Computed values

Compound, Space group, System, Functional, Remark, Theoretical band gap [eV], expt.
Ta4NbMo2, "Cmmm, no. 65", -, hybrid DFT (HSE06), -, 0.00, -
SrPbBr2Cl2, "P-4m2, no. 115", -, hybrid DFT (HSE06), -, 3.79, -
Ba4Fe, "Pm-3m, no. 221", -, hybrid DFT (HSE06), -, 0.00, -
PbGaCl3, C2/m, -, r2SCAN+rVV10, -, 3.14, -
GdPtSbO6, "P312, no. 149", -, hybrid DFT (HSE06), -, 4.07, -
MgAuP, "P63/mmc, no. 194", -, hybrid DFT (HSE06), -, 0.00, -
Pt6CuSb, "P4/mmm, no. 123", P4/mmm order with 67% unlike pairs, r2SCAN+SOC, -, 0.00, -
ordered TaTe1.75S0.25, "Pm, no. 6", +1.5% biaxial strain in the (001) plane, optB88-vdW, -, 0.00, -
ScBiFe2O6, "R3, no. 146", spins ferromagnetic, HISS, -, 3.25, -
Ag2CdSiTe4, "I-42m, no. 121", -, PBE0, -, 1.66, -
orthorhombic YNiO3, -, -, BEEF-vdW, -, 0.00, -
MgReB4, "Pbam, no. 55", no spin, r2SCAN+rVV10, -, 0.00, -
K4P4O12·2H2O, "P-1, no. 2", -, hybrid DFT (HSE06), -, 7.08, -
InTeS, "P21/c, no. 14", -, r2SCAN+rVV10, -, 1.08, -
Sn0.619Zr0.381O2, "P42/mnm, no. 136", substitutionally disordered alloy, hybrid DFT (HSE06), -, 3.95, -
Ni3Cd, "P63/mmc, no. 194", -, hybrid DFT (HSE06), doubtful: the cell isn't fully relaxed, 0.00, -
InBi3, "P-3m1, no. 164", -, r2SCAN+rVV10, -, 0.00, -
Cs2AgBr, R3m, -, hybrid DFT (HSE06), -, 1.77, -
Ba2LaSbO6, "C2/m, no. 12", on the lattice of Ba2LaBiO6, hybrid DFT (HSE06), -, 5.31, -
KTbCu2F8, "I422, no. 97", -, DFT (r2SCAN), 4f levels left out, 2.44, -
Na2CuSnCl6, "R3, no. 146", -, r2SCAN-L, -, 0.00, -
W2SiS6, "P2, no. 3", -, an optimally tuned hybrid with spin-orbit coupling, -, 2.16, -
AgGaSi3H2Br3, "P-1, no. 2", -, DFT (r2SCAN), -, 2.23, -
Zr2V3W, R-3m, -, MGGAC, -, 0.00, -
ordered In0.75Al0.25P, "Pm, no. 6", -, hybrid DFT (HSE06), -, 1.94, "In0.75Al0.25P (alloy, P63mc): band gap = 2.05 eV (nanostructure, 300 K, cathodoluminescence)"
Li2CrSi4O10, "P-1, no. 2", -, r2SCAN+U+rVV10, -, 3.16, -
Pd9AlIn2, "Immm, no. 71", -, DFT (r2SCAN), -, 0.00, -
TiFeIrGa, "F-43m, no. 216", -, hybrid DFT (HSE06), -, 0.88, -
orthorhombic LuGaO3, -, -, DFT (r2SCAN), -, 4.71, -
Y3Sc2Sb3, "P63/mcm, no. 193", -, r2SCAN+rVV10, -, 0.00, -
LaNbSe4, "I41/a, no. 88", -, evGW@r2SCAN, -, 2.08, -
GeV2O4F2, "Pnma, no. 62", -, r2SCAN+U, -, 1.48, -